Calculated properties

monoclinic Cu₂SiS₃ (Cc, monoclinic) by HSE06 -> calculated bandgap 2.48 eV [lab value: band gap 2.56 eV (powder)]
AgCuGeSe3 (Cc) by HSE06 -> calculated bandgap 0.45 eV
IrPtNiSi₃ (Pmm2, orthorhombic) by LDA -> calculated bandgap 0.00 eV
Tl₂Pu₂Cl₇ (Cmmm, orthorhombic) by HSE06 -> calculated bandgap 0.00 eV
FeSi5 (I4/mcm) by HSE06 -> calculated bandgap 0.00 eV
VAl12 (Im-3) by PBEsol+DMFT -> calculated bandgap 0.00 eV
NbP2Se8 (P-4n2) by HSE06 -> calculated bandgap 1.73 eV
K₂PtNpO₆ (I4/mmm, tetragonal) by r2SCAN -> calculated bandgap 0.00 eV
Ba₂YNbO₆ (I4/m, tetragonal) by HSE06 -> calculated bandgap 4.60 eV [lab value: Ba2YNbO6 (Fm-3m): band gap 3.8 eV (powder, diffuse reflectance)]
CaLuRh₂ (P4/mmm, tetragonal) by HSE03+SOC -> calculated bandgap 0.00 eV
Sc₆RuGa₂(101̄0) slab (P6̄2m, hexagonal), 19.8 Å film by BEEF-vdW -> calculated bandgap 0.00 eV
magnetoplumbite-type SrAl₁₂O₁₉ by HSE06 -> calculated bandgap 6.55 eV [lab value: band gap 7.6 eV (magnetoplumbite, approximate)]
Tl₄Ta₂S₁₁ (P1̄, triclinic) by vdW-DF3-opt2 -> calculated bandgap 1.33 eV
Tl₂BiP₂S₇ (C2/c, monoclinic) by HSE06 -> calculated bandgap 2.98 eV
Rb₂W₃O₉(TeO₃) (P31c, trigonal) by HSE06 -> calculated bandgap 4.12 eV
FrNbTe₃ (P6₃mc, hexagonal) by r2SCAN+rVV10 -> calculated bandgap 0.00 eV
W₂ReS₅Te (Cm, monoclinic) by rev-vdW-DF2 -> calculated bandgap 0.00 eV
Rb2USCl5 (I4mm) by HSE06 -> calculated bandgap 3.05 eV
alpha-Zn₃V₂O₈ by r2SCAN -> calculated bandgap 3.06 eV [lab value: band gap 2.96 eV (powder, UV-vis absorption edge with integrating sphere)]
TiMoMgC (P6₃mc, hexagonal) by r2SCAN -> calculated bandgap 0.00 eV
ZrNbFe (Pmmn, orthorhombic), 2 + 2 superlattice by PBEsol -> calculated bandgap 0.00 eV
IrSn₂ (Fm3̄m, cubic) by MS1 -> calculated bandgap 0.00 eV [lab value: band gap 0 eV (a metal, no gap)]
BaSr₂CaAg (P4/mmm, tetragonal) by r2SCAN -> calculated bandgap 0.00 eV
HfTiMnRh (P4mm, tetragonal) by MS-PBEl -> calculated bandgap 0.00 eV
Pu2H3Se (P63/mmc) by HSE06 -> calculated bandgap 0.83 eV
RuCu₈ (I4/mmm, tetragonal), at 12 GPa by HSE06 -> calculated bandgap 0.00 eV
B₅P₂AsBi₂ (C2, monoclinic), at 10 GPa by LC-ωPBE -> calculated bandgap 5.71 eV
MgRhOsO6 (P42nm) by r2SCAN -> calculated bandgap 0.18 eV
PdSe (R-3m), on the lattice of PtSe by optB88-vdW -> calculated bandgap 0.00 eV [lab value: unstrained PdSe (P42/m): band gap 0.2 eV (thermal gap)]
Rb₃CeY₂O₆ (C2/m, monoclinic) by HSE06 -> calculated bandgap 2.44 eV
Ba₃HoPu₂O₉ (P3̄m1, trigonal) by HSE06 (remark: 4f levels left out) -> calculated bandgap 1.57 eV
RbAu (Fm3̄m, cubic) by LC-ωPBE -> calculated bandgap 6.92 eV